First-principles data

compound  space group  system  functional  result  experiment
Al2Ga3P3S3  Pmm2, #25  chromium substitutional on gallium, 2h site at (0.5, 0.17, 0.49), under the most favorable growth conditions for the defect  r²SCAN with HSE06 band edges  ΔE_f(q = +1) with the Fermi energy at the VBM 0.86 eV; ΔE_f(q = 0) with the Fermi energy at the VBM 1.29 eV; ΔE_f(q = -1) with the Fermi energy at the VBM 2.77 eV; ΔE_f(q = -2) with the Fermi energy at the VBM 5.07 eV  -
Cd6SeTe5  P-4m2, #115  same cell size and shape as Hg6SeTe5  GGA-PBEsol  calculated lowest direct bandgap 0.525 eV  -
LaYO4  Cm, #8  -  r²SCAN  ε_∞ 4.04; lattice contribution to the static dielectric constant 10.2; refractive index (RI) 2.01; optical anisotropy Δn 0.107; reflectivity below the band gap 0.112; electronic polarizability volume 10.2 Å³ per formula unit  -
Ni2FeSe3  P21/m  -  r²SCAN+rVV10  N(E_F) 0.58 per eV per atom  -
BaAuSn  Pmmm  -  HSE  density of electronic states g(E) within roughly 0.2 eV on either side of the Fermi level 0.522 states/eV per atom  -
Sr6PN2F3  C2/m, #12  -  r²SCAN  calculated min. direct gap 1.60 eV  -
ScAlCr2O6  R3  -  r²SCAN+U  isochoric specific heat capacity (298 K) 0.645 J/(g K)  -
ZnS (zinc sulfide)  P63mc, #186  -  GGA-PBEsol  average volume per atom 19.2 Å³/atom  volume 19.78 Å³/atom (16-layer polytype, diffraction)